Formula, Space group, Method, Result, experiment
tetragonal MgAg₈, "I4/mmm, No. 139", r²SCAN, energy above the convex hull 4 meV atom⁻¹; cohesive energy per atom 2.79 eV per atom; density of states at the Fermi energy 0.29 per eV per atom; bare Sommerfeld coefficient 6.21 mJ/(mol K²); volumetric mass density 9.43 g/cm^3, -
tetragonal Ca₂Zn₃Ga₄Si, "P4̄m2, No. 115", r²SCAN, energy above the convex hull 53 meV atom⁻¹; cohesive energy per atom 2.82 eV per atom; density of states at the Fermi energy 0.20 per eV per atom; bare Sommerfeld coefficient 4.8 mJ/(mol K²); volumetric mass density 5.20 g/cm^3, -
tetragonal Y₂RuPt₃Al₄, "P4̄m2, No. 115", r²SCAN, energy above the convex hull 53 meV atom⁻¹; cohesive energy per atom 5.69 eV per atom; density of states at the Fermi energy 0.49 per eV per atom; bare Sommerfeld coefficient 11.5 mJ/(mol K²); volumetric mass density 8.89 g/cm^3; formation energy with SOC -1.087 eV per atom, -
monoclinic Cu₃Zn₂Ga₈, "P2/m, No. 10", r²SCAN, energy above the convex hull 83 meV atom⁻¹; cohesive energy per atom 2.86 eV per atom; density of states at the Fermi energy 0.28 per eV per atom; bare Sommerfeld coefficient 8.6 mJ/(mol K²); volumetric mass density 7.00 g/cm^3, -
tetragonal Ni₃Zn₂In, "P4/mmm, No. 123", r²SCAN, energy above the convex hull 64 meV atom⁻¹; cohesive energy per atom 3.40 eV per atom; density of states at the Fermi energy 0.55 per eV per atom; bare Sommerfeld coefficient 7.74 mJ/(mol K²); volumetric mass density 9.15 g/cm^3, -
orthorhombic CaPtZn₂, "Cmcm, No. 63", r²SCAN, energy above the convex hull 26 meV atom⁻¹; cohesive energy per atom 3.33 eV per atom; density of states at the Fermi energy 0.50 per eV per atom; bare Sommerfeld coefficient 4.68 mJ/(mol K²); volumetric mass density 8.05 g/cm^3; formation energy with SOC -0.637 eV per atom, -
TaAs2, C2/m, r²SCAN, energy above the convex hull 0.0 meV atom⁻¹; cohesive energy per atom 5.10 eV per atom; density of states at the Fermi energy 0.07 per eV per atom; bare Sommerfeld coefficient 0.48 mJ/(mol K²); volumetric mass density 10.14 g/cm^3; formation energy with SOC -0.535 eV per atom, "density 10.34 g/cm³ (NbAs2 type, X-ray density, X-ray diffraction)"
tetragonal La₂Zn₇In, "P4̄m2, No. 115", r²SCAN, energy above the convex hull 7 meV atom⁻¹; cohesive energy per atom 2.46 eV per atom; density of states at the Fermi energy 0.56 per eV per atom; bare Sommerfeld coefficient 13.2 mJ/(mol K²); volumetric mass density 7.00 g/cm^3, -
hexagonal Sc₅Sb₃, "P6₃/mcm, No. 193", r²SCAN, energy above the convex hull 10 meV atom⁻¹; cohesive energy per atom 4.43 eV per atom; density of states at the Fermi energy 0.61 per eV per atom; bare Sommerfeld coefficient 11.44 mJ/(mol K²); volumetric mass density 5.35 g/cm^3; formation energy with SOC -0.962 eV per atom, "Sc5Sb3 (Pnma): formation enthalpy -763.2 kJ/mol (powder, 298 K, high-temperature direct synthesis calorimetry)"
hexagonal Sr₂CaZn₆, "P6/mmm, No. 191", r²SCAN, energy above the convex hull 18 meV atom⁻¹; cohesive energy per atom 1.86 eV per atom; density of states at the Fermi energy 0.67 per eV per atom; bare Sommerfeld coefficient 14.22 mJ/(mol K²); volumetric mass density 4.67 g/cm^3, -
cubic MgNi, "Pm3̄m, No. 221", r²SCAN, energy above the convex hull 57 meV atom⁻¹; cohesive energy per atom 3.27 eV per atom; density of states at the Fermi energy 0.31 per eV per atom; bare Sommerfeld coefficient 1.46 mJ/(mol K²); volumetric mass density 5.02 g/cm^3, -
tetragonal Zr₅Ge₃, "I4/mcm, No. 140", r²SCAN, energy above the convex hull 62 meV atom⁻¹; cohesive energy per atom 5.82 eV per atom; density of states at the Fermi energy 0.89 per eV per atom; bare Sommerfeld coefficient 16.72 mJ/(mol K²); volumetric mass density 7.07 g/cm^3, "Zr5Ge3 (Mn5Si3 type, P63/mcm): density 7.29 g/cm³ (x-ray density)"
La2Ir3CuAl4, P-4m2, r²SCAN, energy above the convex hull 41 meV atom⁻¹; cohesive energy per atom 5.55 eV per atom; density of states at the Fermi energy 0.69 per eV per atom; bare Sommerfeld coefficient 16.3 mJ/(mol K²); volumetric mass density 9.04 g/cm^3; formation energy with SOC -0.791 eV per atom, -
tetragonal La₂AgZn₃Sn₄, "P4̄m2, No. 115", r²SCAN, energy above the convex hull 38 meV atom⁻¹; cohesive energy per atom 3.27 eV per atom; density of states at the Fermi energy 0.25 per eV per atom; bare Sommerfeld coefficient 6.0 mJ/(mol K²); volumetric mass density 7.37 g/cm^3; formation energy with SOC -0.454 eV per atom, -
tetragonal CaRh₄P₃, "P4/mmm, No. 123", r²SCAN, energy above the convex hull 5 meV atom⁻¹; cohesive energy per atom 5.25 eV per atom; density of states at the Fermi energy 0.35 per eV per atom; bare Sommerfeld coefficient 6.56 mJ/(mol K²); volumetric mass density 7.56 g/cm^3, -
tetragonal CaY₄Mg₅, "P4/mmm, No. 123", r²SCAN, energy above the convex hull 2 meV atom⁻¹; cohesive energy per atom 2.82 eV per atom; density of states at the Fermi energy 0.85 per eV per atom; bare Sommerfeld coefficient 20.0 mJ/(mol K²); volumetric mass density 3.02 g/cm^3, -
orthorhombic TiSbS₃, "Pnma, No. 62", r2SCAN+rVV10, energy above the convex hull 33 meV atom⁻¹; cohesive energy per atom 4.37 eV per atom; density of states at the Fermi energy 0.19 per eV per atom; bare Sommerfeld coefficient 2.30 mJ/(mol K²); volumetric mass density 4.16 g/cm^3; formation energy with SOC -0.978 eV per atom, -
orthorhombic Mg₅Ag₆Ge, "Immm, No. 71", r²SCAN, energy above the convex hull 75 meV atom⁻¹; cohesive energy per atom 2.60 eV per atom; density of states at the Fermi energy 0.25 per eV per atom; bare Sommerfeld coefficient 7.0 mJ/(mol K²); volumetric mass density 6.51 g/cm^3, -
tetragonal MgHf₂Ag, "P4mm, No. 99", r²SCAN, energy above the convex hull 8 meV atom⁻¹; cohesive energy per atom 4.42 eV per atom; density of states at the Fermi energy 0.31 per eV per atom; bare Sommerfeld coefficient 2.96 mJ/(mol K²); volumetric mass density 9.85 g/cm^3; formation energy with SOC -0.097 eV per atom, -
monoclinic CuAg₅, "C2/m, No. 12", r²SCAN, energy above the convex hull 56 meV atom⁻¹; cohesive energy per atom 2.98 eV per atom; density of states at the Fermi energy 0.27 per eV per atom; bare Sommerfeld coefficient 3.78 mJ/(mol K²); volumetric mass density 10.19 g/cm^3, -
Ba8IrAg2Au, P2/m, r²SCAN, energy above the convex hull 25 meV atom⁻¹; cohesive energy per atom 3.01 eV per atom; density of states at the Fermi energy 0.68 per eV per atom; bare Sommerfeld coefficient 19.2 mJ/(mol K²); volumetric mass density 4.87 g/cm^3; formation energy with SOC -0.281 eV per atom, -
La2CuAu3Ge4, P-4m2, r²SCAN, energy above the convex hull 17 meV atom⁻¹; cohesive energy per atom 4.37 eV per atom; density of states at the Fermi energy 0.33 per eV per atom; bare Sommerfeld coefficient 7.8 mJ/(mol K²); volumetric mass density 9.93 g/cm^3; formation energy with SOC -0.636 eV per atom, -
orthorhombic BaLaCuSi₃, "Fmmm, No. 69", r²SCAN, energy above the convex hull 43 meV atom⁻¹; cohesive energy per atom 4.59 eV per atom; density of states at the Fermi energy 0.51 per eV per atom; bare Sommerfeld coefficient 7.26 mJ/(mol K²); volumetric mass density 5.07 g/cm^3, -
orthorhombic Ti₂VSbN, "Cmcm, No. 63", r²SCAN, energy above the convex hull 80 meV atom⁻¹; cohesive energy per atom 5.25 eV per atom; density of states at the Fermi energy 0.55 per eV per atom; bare Sommerfeld coefficient 6.50 mJ/(mol K²); volumetric mass density 6.44 g/cm^3; formation energy with SOC -0.975 eV per atom, -
orthorhombic Sc₅As₃, "Pnma, No. 62", r²SCAN, energy above the convex hull 0.0 meV atom⁻¹; cohesive energy per atom 4.84 eV per atom; density of states at the Fermi energy 0.71 per eV per atom; bare Sommerfeld coefficient 13.28 mJ/(mol K²); volumetric mass density 4.71 g/cm^3, -
monoclinic Er₂FeSi₂, "C2/m, No. 12", r²SCAN, energy above the convex hull 2 meV atom⁻¹; density of states at the Fermi energy 0.36 per eV per atom; bare Sommerfeld coefficient 4.25 mJ/(mol K²); volumetric mass density 7.93 g/cm^3; M_tot (excl. 4f) 0.00 μB per formula unit, -
Cr23C6-type Sc₂Ni₂₁B₆, -, r²SCAN, energy above the convex hull 0.0 meV atom⁻¹; cohesive energy per atom 5.29 eV per atom; density of states at the Fermi energy 0.51 per eV per atom; bare Sommerfeld coefficient 35.1 mJ/(mol K²); volumetric mass density 8.04 g/cm^3, -
tetragonal ordered Rb₀.₅Na₀.₅AlSi, "P4mm, No. 99", r²SCAN, energy above the convex hull 14 meV atom⁻¹; cohesive energy per atom 3.17 eV per atom; density of states at the Fermi energy 0.16 per eV per atom; bare Sommerfeld coefficient 1.14 mJ/(mol K²); volumetric mass density 2.40 g/cm^3, -
monoclinic La₄Ni₂InGe₄, "C2/m, No. 12", r²SCAN, energy above the convex hull 22 meV atom⁻¹; cohesive energy per atom 4.71 eV per atom; density of states at the Fermi energy 0.42 per eV per atom; bare Sommerfeld coefficient 10.8 mJ/(mol K²); volumetric mass density 7.15 g/cm^3, -
MgPtNbO6, P42nm, r²SCAN, energy above the convex hull 88 meV atom⁻¹; cohesive energy per atom 5.39 eV per atom; density of states at the Fermi energy 0.27 per eV per atom; bare Sommerfeld coefficient 5.85 mJ/(mol K²); volumetric mass density 6.74 g/cm^3; formation energy with SOC -1.974 eV per atom, -
orthorhombic Cr₅Ir₆Al, "Immm, No. 71", r²SCAN, energy above the convex hull 25 meV atom⁻¹; cohesive energy per atom 5.67 eV per atom; density of states at the Fermi energy 0.70 per eV per atom; bare Sommerfeld coefficient 19.9 mJ/(mol K²); volumetric mass density 14.62 g/cm^3; formation energy with SOC -0.351 eV per atom, -
Pu2TcN3, Immm, r²SCAN, energy above the convex hull 0.0 meV atom⁻¹; cohesive energy per atom 5.70 eV per atom; density of states at the Fermi energy 0.65 per eV per atom; bare Sommerfeld coefficient 9.24 mJ/(mol K²); volumetric mass density 12.81 g/cm^3; formation energy with SOC -1.215 eV per atom, -